PBEsol+DMFT gives MoTaN [P4/nmm] an electronic heat capacity coefficient γ of 5.217 mJ/(mol K²). PBEsol+DMFT gives Cu3Au-type InNi3 an electronic heat capacity coefficient γ of 26.240 mJ/(mol K²). When InNi3 (P63/mmc) is measured, the Sommerfeld coefficient is 51.6 mJ/(mol K²) (with the phonons' share taken from Ni₃Sn, at a low temperature, from the heat capacity, on a sintered polycrystal). PBEsol+DMFT predicts that MnAl (manganese aluminum) [Pm-3m] (ε_[111] = +0.75%, uniaxial) has an electronic heat capacity coefficient γ of 44.06 mJ/(mol K²). PBEsol+DMFT predicts that Au5Mo3 [Cmmm] (P = 6 GPa) has an electronic heat capacity coefficient γ of 28.008 mJ/(mol K²). PBEsol+DMFT gives Ge4HfMoNi2 [P4mm] an electronic heat capacity coefficient γ of 16.272 mJ/(mol K²). PBEsol+DMFT predicts that Ir3Ru3V2 [R-3m] (superlattice with a 1 + 1 repeat) has an electronic heat capacity coefficient γ of 17.528 mJ/(mol K²). PBEsol+DMFT gives AgNi4S8 [F-43m] an electronic heat capacity coefficient γ of 18.50 mJ/(mol K²). PBEsol+DMFT gives AsPRh3 [I212121] (biaxial ε∥ = +1.6%, (100) plane) an electronic heat capacity coefficient γ of 5.975 mJ/(mol K²). PBEsol+DMFT gives NbO4Ta [R3m] an electronic heat capacity coefficient γ of 11.592 mJ/(mol K²). PBEsol+DMFT predicts that AgNbNi4 [F-43m] has an electronic heat capacity coefficient γ of 11.112 mJ/(mol K²). PBEsol+DMFT gives Ag3Ti [P63/mmc] an electronic heat capacity coefficient γ of 21.800 mJ/(mol K²). PBEsol+DMFT predicts that SrRuO3 [Pnma] has an electronic heat capacity coefficient γ of 32.675 mJ/(mol K²). When SrRuO3 (Pnma) is measured, the Sommerfeld coefficient is 33 mJ/(mol K²). PBEsol+DMFT predicts that Al2Co2Ga2Mn [F222] has an electronic heat capacity coefficient γ of 39.193 mJ/(mol K²). PBEsol+DMFT gives RuScW [Imma] an electronic heat capacity coefficient γ of 6.075 mJ/(mol K²). PBEsol+DMFT predicts that S8V3Zr [R-3m] (at the lattice parameters of Hf3ZrS8) has an electronic heat capacity coefficient γ of 149.5 mJ/(mol K²). PBEsol+DMFT predicts that K2ScRuO6 [Amm2] has an electronic heat capacity coefficient γ of 42.48 mJ/(mol K²). PBEsol+DMFT gives CoNi2Se4 [C2/m] an electronic heat capacity coefficient γ of 13.608 mJ/(mol K²). PBEsol+DMFT predicts that Zr2Ti3VO2 [Imm2] (-2.4% uniaxial strain along [010]) has an electronic heat capacity coefficient γ of 14.744 mJ/(mol K²). PBEsol+DMFT predicts that the (0001) surface plane of In2Pd2Sc [P-3m1] (10.9 Å slab) has an electronic heat capacity coefficient γ of 3.625 mJ/(mol K²). PBEsol+DMFT gives Mg2TiSn [P4/mmm] an electronic heat capacity coefficient γ of 9.408 mJ/(mol K²). PBEsol+DMFT gives C4HfNbTaW [Cm] (ε_[001] = -1.5%, uniaxial) an electronic heat capacity coefficient γ of 5.976 mJ/(mol K²). PBEsol+DMFT gives D022 Ni3V an electronic heat capacity coefficient γ of 7.644 mJ/(mol K²). PBEsol+DMFT gives the (100) surface of CoIn2 [Fddd] (5.2 Å film) an electronic heat capacity coefficient γ of 26.607 mJ/(mol K²). PBEsol+DMFT gives Sr2CuPd3P4 [P-4m2] an electronic heat capacity coefficient γ of 9.66 mJ/(mol K²).